r2SCAN gives Li4CeY3Se8 [R-3m] a conduction-band density-of-states effective mass of 0.97 mₑ, a CB effective density of states at 300 K of 2.4e+19 per cm³, an energy difference from the first conduction band to the next with the same spin of 0.00 eV, a DOS effective mass m*_DOS (holes) of 21 mₑ, an effective density of states in the valence band at 300 K of 2.3e+21 per cm³ and a ΔE to next VB (same spin) of 1.36 eV.

r²SCAN+rVV10 with HSE06 band edges gives N at the S position in ottemannite Sn₂S₃ (4c position, (x, y, z) = (0.02, 0.25, 0.39), growth chemical potentials minimizing the defect's E_form) a formation energy ΔEf with the Fermi level at the center of the bandgap of 2.37 eV.

r²SCAN+rVV10 gives amorphous Si₂₃.₃B₁₂O₆₄.₇ (remark: a learned potential made the glass) a compressional wave velocity of 5.22 km s⁻¹ and a shear wave velocity of 3.03 km s⁻¹.

r2SCAN gives Ca2SiN2 [Cmce] a density of states at the Fermi level of 0.044 per eV per atom.

PET-OMat-S (machine-learned potential) predicts that SrSi2 [P-3m1] has a G_VRH of 38.43 GPa, an E_VRH of 93.04 GPa, a relative total energy (I41/amd phase taken as zero) of 6.96 meV per atom, a VRH Poisson's ratio of 0.210, a longitudinal sound velocity vl (polycrystalline) of 5.573 km s⁻¹ and a vt (polycrystal) of 3.375 km s⁻¹.

r2SCAN gives the potassium chromium sulfide KCr₃S₅ [C2/m] a Curie–Weiss temperature of 44 K.

r²SCAN+rVV10 with HSE06 band edges gives Pm-3m BaMoO3(100) on P63/mmc LiO(10-12) (remark: this method failed a lab check: a barrier's change between two metals on one substrate) a Schottky barrier Φn of 2.37 eV and a Schottky barrier Φp of 1.99 eV.

r2SCAN predicts that KBrF₂ [P6₃/mmc] has a softest optical mode frequency at q = 0 (negative if unstable) of -25.79 1/cm, a one-third of the trace of the high-frequency dielectric tensor of 2.155, a n_avg (long-wavelength limit, mean over directions) of 1.468 and an optical birefringence (extraordinary minus ordinary) of 0.222.

r²SCANh gives ZnTa2O6 [P42/nmc] a volume per atom of 11.9 Å^3/atom. Measurements on ZnTa2O6 (Pbcn) find a volume of 11.32 Å³/atom (diffraction).

HSE06 gives the C₁₂H₈N₂O₆U (010) surface [Cc] (outermost layer half a layer of O, subsurface H (out of C₂OH), half a layer of C, H, C₂O (out of C₂OH), half a layer of O and C, from the bulk band edges) a surface IP of 8.14 eV.

PBEsol predicts that SbGa₃Se₄Te₂ [Cm] (+0.8% [100] uniaxial strain) (remark: doubtful) has a directional harmonic mean hole mass ⟨1/mh*⟩⁻¹ of 0.578 mₑ.

HSE06 predicts that the strontium calcium iron nitride SrCaFeN₂ [C2/m] (-2.25% [100] uniaxial strain) has a longest N–neighbour distance in the first coordination sphere of 1.959 Å and a mean ε_trans of 0.343 %.

r²SCAN+rVV10 predicts that C₂HCuN₄O₂ [P2₁2₁2₁] has an electron effective mass along b of 5.4 mₑ, an effective mass of electrons along the crystallographic a axis of 8.0 mₑ and a me*[001] of 9.9 mₑ.

MACE-MPA-0 (machine-learned potential) predicts that the hafnium iridium nickel germanide HfIr₂NiGe₂ [P4̄m2] has a softest optical mode frequency at q = 0 (negative if unstable) of 57.36 1/cm.

r²SCAN+rVV10 gives Cs₂PaOBr₅ [I4mm] an oxygen 2p occupation number per atom of 4.3, a centroid of the occupied O 2p PDOS (E_VBM = 0) of -2.14 eV, a bromine 4p occupation number per atom of 5.4 and a centroid of the occupied Br 4p PDOS (E_VBM = 0) of -1.10 eV.

r2SCAN gives Ti₅Ir₆In intermetallic [Cmmm] a NN Ti–Ir separation of 2.64 Å and a NN Ir–In separation of 2.74 Å.

r²SCAN with spin–orbit coupling gives Ba₂O(OH)₂ [C2/m] a spin splitting of the valence band of 0.00 meV, a valence-band spin-splitting constant of 0.00 eV Å, a spin splitting ΔCB of 0.00 meV and a spin-splitting coefficient αCB of 0.00 eV Å.

r2SCAN predicts that Ag₃Zn₇ intermetallic [C2/m] has an elastic tensor component C11 of 153 GPa, an elastic tensor component C12 of 91.5 GPa, an elastic tensor component C13 of 59.9 GPa, an elastic tensor component C22 of 120 GPa, an elastic tensor component C23 of 93.6 GPa and an elastic tensor component C33 of 151 GPa.

r2SCAN predicts that CaZnIn₄ intermetallic [Cmcm] has a ⟨q_Bader⟩(Ca) of 1.37 e, a ⟨q_Bader⟩(Zn) of -0.32 e and a ⟨q_Bader⟩(In) of -0.26 e.

r²SCAN+U+rVV10 predicts that the vanadium bromide VBr₂ [P3̄m1] has a modulus of rigidity (G) of 13.3 GPa, an elastic modulus of 33.5 GPa, a Poisson's coefficient ν of 0.26, a ρ of 4.56 g cm⁻³, a hydrostatic bulk modulus of 20.8 GPa and an A^U of 2.6. As measured, it has a density of 4.52 g/cm³ (CdI2 type, 293 K, pyknometry) and a bulk modulus of 23.9 GPa.

r2SCAN predicts that the strontium mercury fluoride SrHgF₅ [C2/c] has a me*[001] of 9.3 mₑ, an electron effective mass along b of 9.9 mₑ and an electron effective mass perpendicular to the bc plane of 13 mₑ.

r2SCAN predicts that a small electron polaron in strontium titanium nitride SrTiN₂ [P4/nmm] (remark: no self-trapped carrier was found) has an EST of 0.00 eV.

r2SCAN gives MgNi5Ga2 [I4/mmm] a hyperbolic window width of 0.00 eV and an average interband ε₂ between 800 and 2500 nm of 30.

r²SCAN+rVV10 predicts that Sc4Bi2AsTe [P2/m] has an elastic tensor component C11 of 128 GPa, an elastic tensor component C12 of 38.6 GPa, an elastic tensor component C13 of 52.5 GPa, an elastic tensor component C22 of 128 GPa, an elastic tensor component C23 of 52.5 GPa and an elastic tensor component C33 of 117 GPa.